Calculated properties

crystal & symmetry & theory & result & lab value \\
\hline
hedenbergite (FeCaSi$_{2}$O$_{6}$) & - & BLYP & spin magnetic moment of Fe 3.42 μ_B & - \\
L12 Pd$_{3}$Fe & Pm$\bar{3}$m & BLYP & spin magnetic moment of Fe 3.33 μ_B; spin magnetic moment of Pd 0.34 μ_B & ordered moment = 2.73 μB (ordered AuCu3 type, for Fe), ordered moment = 0.34 μB (Cu3Au type, for Pd) \\
kagome Sn$_{2}$Fe$_{3}$ & - & rev-vdW-DF2 & spin magnetic moment of Fe 2.12 μ_B & ordered moment = 2.1 μB (single crystal, for Fe, 5 K, saturation magnetization per Fe) \\